According to r2SCAN+rVV10, triclinic C4H6Ag2F6O7S2 (#2) has an elastic modulus c24 of 0.2 GPa, an elastic modulus c25 of 1.6 GPa, an elastic modulus c26 of -4.3 GPa, an elastic modulus c34 of -1.6 GPa, an elastic modulus c35 of 1.7 GPa and an elastic modulus c36 of 1.5 GPa.

According to r2SCAN meta-GGA, monoclinic BiCrO4F (#12) has an elastic modulus c44 of 12.9 GPa, an elastic modulus c55 of 31.6 GPa, an elastic modulus c66 of 0.2 GPa, an elastic modulus c15 of 9.9 GPa, an elastic modulus c25 of -4.9 GPa and an elastic modulus c35 of 5.5 GPa.

At the r2SCAN meta-GGA level, orthorhombic Ni2RhB (#63) shows an elastic modulus c11 of 336 GPa, an elastic modulus c12 of 224 GPa, an elastic modulus c13 of 228 GPa, an elastic modulus c22 of 353 GPa, an elastic modulus c23 of 189 GPa and an elastic modulus c33 of 311 GPa.

According to r2SCAN meta-GGA, orthorhombic V4Mo3Rh (#47) has an elastic modulus c44 of 143 GPa, an elastic modulus c55 of 62.6 GPa and an elastic modulus c66 of 77.3 GPa.

At the r2SCAN+U level, rutile-type MnF2 shows an elastic modulus c11 of 106 GPa, an elastic modulus c12 of 86.5 GPa, an elastic modulus c13 of 76.2 GPa, an elastic modulus c33 of 168 GPa, an elastic modulus c44 of 29.3 GPa and an elastic modulus c66 of 72.4 GPa. In the lab, it shows a C11 of 103 GPa (rutile, single crystal, ultrasonic light diffraction), a C12 of 79.7 GPa (295 K, average of earlier room-temperature measurements), a C13 of 70.7 GPa (rutile, single crystal, 300 K, ultrasonic velocity), a C33 of 169.1 GPa (single crystal, 200 K, ultrasonic velocity), a C44 of 30.9 GPa (295 K, average of earlier room-temperature measurements) and a C66 of 69.4 GPa (rutile, single crystal, resonance frequency).

At the r2SCAN meta-GGA level, monoclinic PdAg2 (#12) shows an elastic modulus c46 of 7.7 GPa.

At the r2SCAN meta-GGA level, triclinic RbY(SeO3)Cl2 (#2) shows an elastic modulus c45 of -0.7 GPa, an elastic modulus c46 of 3.3 GPa and an elastic modulus c56 of -0.7 GPa.

At the r2SCAN meta-GGA level, monoclinic AgAu4Zn (#12) shows an elastic modulus c44 of 14.9 GPa, an elastic modulus c55 of 16.0 GPa, an elastic modulus c66 of 26.7 GPa, an elastic modulus c15 of 8.9 GPa, an elastic modulus c25 of -7.6 GPa and an elastic modulus c35 of -3.2 GPa.

At the r2SCAN meta-GGA level, CaTa2O3(PO4)2 (C2/c) shows an elastic modulus c44 of 44.3 GPa, an elastic modulus c55 of 57.6 GPa, an elastic modulus c66 of 53.0 GPa, an elastic modulus c15 of -10.1 GPa, an elastic modulus c25 of -14.8 GPa and an elastic modulus c35 of -6.2 GPa.

According to r2SCAN meta-GGA, tetragonal YRh4Zn3 (#123) has an elastic modulus c11 of 256 GPa, an elastic modulus c12 of 98.0 GPa, an elastic modulus c13 of 129 GPa, an elastic modulus c33 of 228 GPa, an elastic modulus c44 of 77.2 GPa and an elastic modulus c66 of 56.7 GPa.

At the r2SCAN+U level, Ni2Mn3Fe(PO4)6 (P1) shows an elastic modulus c11 of 220 GPa, an elastic modulus c12 of 119 GPa, an elastic modulus c13 of 109 GPa, an elastic modulus c22 of 233 GPa, an elastic modulus c23 of 107 GPa and an elastic modulus c33 of 240 GPa.

According to r2SCAN meta-GGA, ScNi (Cmcm) has an elastic modulus c11 of 112 GPa, an elastic modulus c12 of 71.7 GPa, an elastic modulus c13 of 95.1 GPa, an elastic modulus c22 of 151 GPa, an elastic modulus c23 of 98.0 GPa and an elastic modulus c33 of 145 GPa.

According to r2SCAN meta-GGA, monoclinic Ti7Zn3 (#12) has an elastic modulus c46 of -1.9 GPa.

At the r2SCAN meta-GGA level, Sc3Ag2Al (Cmmm) shows an elastic modulus c44 of 53.6 GPa, an elastic modulus c55 of 64.9 GPa and an elastic modulus c66 of 15.9 GPa.

At the r2SCAN+rVV10 level, orthorhombic SrYCuTe2S (#63) shows an elastic modulus c44 of 31.6 GPa, an elastic modulus c55 of 28.3 GPa and an elastic modulus c66 of 41.6 GPa.

At the r2SCAN meta-GGA level, monoclinic Fe2Pd4Pt3 (#12) shows an elastic modulus c11 of 302 GPa, an elastic modulus c12 of 182 GPa, an elastic modulus c13 of 147 GPa, an elastic modulus c22 of 256 GPa, an elastic modulus c23 of 184 GPa and an elastic modulus c33 of 303 GPa.

At the r2SCAN+rVV10 level, PtSeS (C2/m) shows an elastic modulus c44 of 52.4 GPa, an elastic modulus c55 of 13.0 GPa, an elastic modulus c66 of 8.2 GPa, an elastic modulus c15 of -0.8 GPa, an elastic modulus c25 of -4.7 GPa and an elastic modulus c35 of -20.2 GPa.

At the r2SCAN meta-GGA level, orthorhombic Ni5Si (#65) shows an elastic modulus c11 of 314 GPa, an elastic modulus c12 of 190 GPa, an elastic modulus c13 of 180 GPa, an elastic modulus c22 of 299 GPa, an elastic modulus c23 of 194 GPa and an elastic modulus c33 of 308 GPa.

At the r2SCAN meta-GGA level, monoclinic Ta5Mo3 (#10) shows an elastic modulus c11 of 347 GPa, an elastic modulus c12 of 164 GPa, an elastic modulus c13 of 171 GPa, an elastic modulus c22 of 324 GPa, an elastic modulus c23 of 214 GPa and an elastic modulus c33 of 287 GPa.

At the r2SCAN+rVV10 level, orthorhombic Y4SbP2 (#63) shows an elastic modulus c11 of 146 GPa, an elastic modulus c12 of 55.8 GPa, an elastic modulus c13 of 41.4 GPa, an elastic modulus c22 of 112 GPa, an elastic modulus c23 of 61.1 GPa and an elastic modulus c33 of 128 GPa.

According to r2SCAN meta-GGA, orthorhombic Sr2CaSn5 (#63) has an elastic modulus c11 of 62.4 GPa, an elastic modulus c12 of 24.6 GPa, an elastic modulus c13 of 21.3 GPa, an elastic modulus c22 of 61.3 GPa, an elastic modulus c23 of 21.3 GPa and an elastic modulus c33 of 76.3 GPa.

According to r2SCAN meta-GGA, tetragonal MnCoSn4 (#87) has an elastic modulus c11 of 155 GPa, an elastic modulus c12 of 25.7 GPa, an elastic modulus c13 of 41.6 GPa, an elastic modulus c33 of 142 GPa, an elastic modulus c44 of 25.0 GPa and an elastic modulus c66 of 55.1 GPa.

According to r2SCAN meta-GGA, γ-BiB3O6 (P21/c) has an elastic modulus c11 of 336 GPa, an elastic modulus c12 of 50.0 GPa, an elastic modulus c13 of 59.1 GPa, an elastic modulus c22 of 362 GPa, an elastic modulus c23 of 65.1 GPa and an elastic modulus c33 of 269 GPa.

At the r2SCAN meta-GGA level, cubic CaPd3S4 (#223) shows an elastic modulus c11 of 169 GPa, an elastic modulus c12 of 74.8 GPa and an elastic modulus c44 of 27.7 GPa.

According to r2SCAN meta-GGA, fluoborite (Mg3(BO3)F3) has an elastic modulus c11 of 243 GPa, an elastic modulus c12 of 71.8 GPa, an elastic modulus c13 of 58.9 GPa, an elastic modulus c33 of 196 GPa and an elastic modulus c44 of 49.1 GPa.

According to r2SCAN meta-GGA, monoclinic Y2Fe2Ge2C (#12) has an elastic modulus c46 of 7.1 GPa.

At the r2SCAN meta-GGA level, tetragonal Ba2IrN2 (#139) shows an elastic modulus c11 of 96.0 GPa, an elastic modulus c12 of 44.7 GPa, an elastic modulus c13 of 36.4 GPa, an elastic modulus c33 of 147 GPa, an elastic modulus c44 of 20.2 GPa and an elastic modulus c66 of 42.1 GPa.

According to r2SCAN meta-GGA, monoclinic Ba2Ca2Ni3C5 (#12) has an elastic modulus c46 of -2.1 GPa.

According to r2SCAN meta-GGA, tetragonal Sc3NbRu4 (#139) has an elastic modulus c11 of 291 GPa, an elastic modulus c12 of 150 GPa, an elastic modulus c13 of 99.8 GPa, an elastic modulus c33 of 325 GPa, an elastic modulus c44 of 66.4 GPa and an elastic modulus c66 of 121 GPa.

At the r2SCAN meta-GGA level, tetragonal LaMg2Zn4 (#139) (remark: elastically unstable) shows an elastic modulus c11 of 127 GPa, an elastic modulus c12 of 35.1 GPa, an elastic modulus c13 of 34.9 GPa, an elastic modulus c33 of 85.3 GPa, an elastic modulus c44 of -2.9 GPa and an elastic modulus c66 of 16.9 GPa.

At the r2SCAN meta-GGA level, tetragonal CaY2Rh2 (#127) shows an elastic modulus c11 of 106 GPa, an elastic modulus c12 of 62.3 GPa, an elastic modulus c13 of 72.0 GPa, an elastic modulus c33 of 90.2 GPa, an elastic modulus c44 of 27.3 GPa and an elastic modulus c66 of 27.6 GPa.

At the r2SCAN meta-GGA level, monoclinic La3Pd4Ge2 (#12) shows an elastic modulus c44 of 17.3 GPa, an elastic modulus c55 of 30.5 GPa, an elastic modulus c66 of 11.3 GPa, an elastic modulus c15 of -12.3 GPa, an elastic modulus c25 of -22.9 GPa and an elastic modulus c35 of -9.1 GPa.